1. NdCuSi (space group P63/mmc), (0001) surface, ending in CuSi over Nd: DFT (r2SCAN) work function 5.0 eV
2. CoGaAs (space group R-3m), (0001) slab, spin-unpolarized: DFT-PBEsol work function 4.9 eV
3. Ba2Pd6AlSb (space group R-3m), (11-20) slab, film 6.8 angstroms in thickness: r2SCAN+SOC (remark: doubtful: the cells may differ in a second way, such as a distortion that only some of them made, so their differences needn't come from the stated change) work function 3.8 eV
4. Mn3Pd5 (space group Cmmm), (110) surface: DFT (r2SCAN) work function 4.2 eV
5. CuPdOSe (space group P4/nmm), (110) surface, ending in half a plane of CuOSe over Pd: DFT (r2SCAN) work function 5.2 eV
6. Sc5Ge4Se14 (space group C2/m), (001) slab: r2SCAN+rVV10 work function 6.3 eV
7. MnCu4In (space group P63mc), (0001) surface, ending in Mn over Cu: DFT (r2SCAN) work function 4.1 eV
8. LiErHg2 (space group Fm-3m), (331) surface: DFT (r2SCAN) work function 3.5 eV
9. NdFeGe2 (space group P21/m), (001) slab: DFT (r2SCAN) work function 4.4 eV
10. RuB2 (space group Pmmn), (001) slab: DFT-PBEsol work function 3.7 eV
11. B2 NiAl (space group Pm-3m), (111) surface, ending in half a plane of Ni over Al: DFT (r2SCAN) work function 4.5 eV [measured: NiAl (CsCl structure (B2), Pm-3m): work function = 4.81 eV ((110) face, photoemission low-energy cutoff)]
12. L10 FePt, (102) slab: DFT (r2SCAN) work function 4.2 eV
13. CaMnNiP2 (space group I-4m2), (100) slab, film 3.8 angstroms in thickness: rMS-RPBEl work function 3.1 eV
14. Y5Bi4Se (space group I4/m), (110) slab, terminated by YBi over YBi: r2SCAN+rVV10 work function 3.7 eV
15. α-VIr (space group Cmmm), (100) surface, 8.6 Å film: DFT-PBEsol work function 4.7 eV
16. LaAu2Ag2 (space group I4/mmm), (100) surface, 4.0 Å film: DFT (r2SCAN) work function 4.0 eV